r²SCAN, harmonic run on ScNiSi3 in Cmmm, element: Ni finished: upper-to-lower edge frequency ratio of the lowest phonon band gap (r2SCAN, 1 if no gap) = 1.03, r2SCAN zero-point vibrational energy = 50.1 meV per atom, r2SCAN vibrational entropy at 298 K = 114.5 J/(mol K), r2SCAN Ni-projected mean phonon frequency ⟨ω⟩ = 237 cm-1, mean force constant of Ni (r2SCAN) = 236 N/m, RMS displacement of Ni along one axis at 0 K (r2SCAN) = 0.0385 Å
r²SCAN, harmonic run on SrMg2N2 in P-3m1 finished: upper-to-lower edge frequency ratio of the lowest phonon band gap (r2SCAN, 1 if no gap) = 1, r2SCAN zero-point vibrational energy = 59.8 meV per atom, r2SCAN vibrational entropy at 298 K = 99.0 J/(mol K)
r²SCAN, harmonic run on BaPbHgF6 in P-6 finished: upper-to-lower edge frequency ratio of the lowest phonon band gap (r2SCAN, 1 if no gap) = 1, r2SCAN zero-point vibrational energy = 31.6 meV per atom, r2SCAN vibrational entropy at 298 K = 317.7 J/(mol K)
r²SCAN+rVV10, harmonic run on Cs4KBr5 in R-3m finished: upper-to-lower edge frequency ratio of the lowest phonon band gap (r2SCAN, 1 if no gap) = 1, r2SCAN zero-point vibrational energy = 12.6 meV per atom, r2SCAN vibrational entropy at 298 K = 553 J/(mol K)
r²SCAN+rVV10, harmonic run on SbPI6 in R3 finished: upper-to-lower edge frequency ratio of the lowest phonon band gap (r2SCAN, 1 if no gap) = 1.14, r2SCAN zero-point vibrational energy = 17.5 meV per atom, r2SCAN vibrational entropy at 298 K = 414.4 J/(mol K)
r²SCAN+rVV10, harmonic run on K2Au2ZrTe4 in C222 finished: upper-to-lower edge frequency ratio of the lowest phonon band gap (r2SCAN, 1 if no gap) = 1.2, r2SCAN zero-point vibrational energy = 18.2 meV per atom, r2SCAN vibrational entropy at 298 K = 439.2 J/(mol K)
r²SCAN, harmonic run on Os2VAl in Fm-3m finished: upper-to-lower edge frequency ratio of the lowest phonon band gap (r2SCAN, 1 if no gap) = 1.05, r2SCAN zero-point vibrational energy = 41.9 meV per atom, r2SCAN vibrational entropy at 298 K = 106.4 J/(mol K)
r²SCAN, harmonic run on Ba3Hf2O7 in I4/mmm finished: upper-to-lower edge frequency ratio of the lowest phonon band gap (r2SCAN, 1 if no gap) = 1.04, r2SCAN zero-point vibrational energy = 49.1 meV per atom, r2SCAN vibrational entropy at 298 K = 324 J/(mol K)
r²SCAN+rVV10, harmonic run on rock-salt ScSe, at: L finished: upper-to-lower edge frequency ratio of the lowest phonon band gap (r2SCAN, 1 if no gap) = 1, r2SCAN zero-point vibrational energy = 29.4 meV per atom, r2SCAN vibrational entropy at 298 K = 69.4 J/(mol K), DFT-r2SCAN frequency ω_min of the softest mode at the high-symmetry point L (imaginary values written as negative) = 55 cm-1
r²SCAN, harmonic run on LuCdIn2 in P4/mmm, element: Cd finished: upper-to-lower edge frequency ratio of the lowest phonon band gap (r2SCAN, 1 if no gap) = 1, r2SCAN zero-point vibrational energy = 17.9 meV per atom, r2SCAN vibrational entropy at 298 K = 182.4 J/(mol K), r2SCAN Cd-projected mean phonon frequency ⟨ω⟩ = 88 cm-1, mean force constant of Cd (r2SCAN) = 55 N/m, RMS displacement of Cd along one axis at 0 K (r2SCAN) = 0.0431 Å
r²SCAN, harmonic run on Rh2Be in I4/mmm finished: upper-to-lower edge frequency ratio of the lowest phonon band gap (r2SCAN, 1 if no gap) = 1.76, r2SCAN zero-point vibrational energy = 46.7 meV per atom, r2SCAN vibrational entropy at 298 K = 78.0 J/(mol K)
r²SCAN, harmonic run on Ta2ReTc in Fm-3m finished: upper-to-lower edge frequency ratio of the lowest phonon band gap (r2SCAN, 1 if no gap) = 1, r2SCAN zero-point vibrational energy = 32.1 meV per atom, r2SCAN vibrational entropy at 298 K = 125.2 J/(mol K)
r²SCAN, harmonic run on WReAl in P4/nmm finished: upper-to-lower edge frequency ratio of the lowest phonon band gap (r2SCAN, 1 if no gap) = 1.07, r2SCAN zero-point vibrational energy = 40.0 meV per atom, r2SCAN vibrational entropy at 298 K = 82.8 J/(mol K)
r²SCAN, harmonic run on ordered Cs0.8Rb0.2Br in R-3m finished: upper-to-lower edge frequency ratio of the lowest phonon band gap (r2SCAN, 1 if no gap) = 1, r2SCAN zero-point vibrational energy = 11.4 meV per atom, r2SCAN vibrational entropy at 298 K = 113.4 J/(mol K)
harmonic phonons (r²SCAN+rVV10, with PBE+U's Born charges) run on EuCl2 in Fm-3m finished: upper-to-lower edge frequency ratio of the lowest phonon band gap (r2SCAN, 1 if no gap) = 1, r2SCAN zero-point vibrational energy = 24.6 meV per atom, r2SCAN vibrational entropy at 298 K = 118.5 J/(mol K), CV(298 K) from r2SCAN harmonic phonons = 72.0 J/(mol K); vs lab value: EuCl2 (Pnma): heat capacity = 75.21 J/(mol K) (298 K, adiabatic calorimetry)
r²SCAN, harmonic run on Ca2AlSbO6 in P21/c, element: Sb finished: upper-to-lower edge frequency ratio of the lowest phonon band gap (r2SCAN, 1 if no gap) = 1.07, r2SCAN zero-point vibrational energy = 70.2 meV per atom, r2SCAN vibrational entropy at 298 K = 170 J/(mol K), r2SCAN Sb-projected mean phonon frequency ⟨ω⟩ = 256 cm-1, mean force constant of Sb (r2SCAN) = 641 N/m, RMS displacement of Sb along one axis at 0 K (r2SCAN) = 0.0271 Å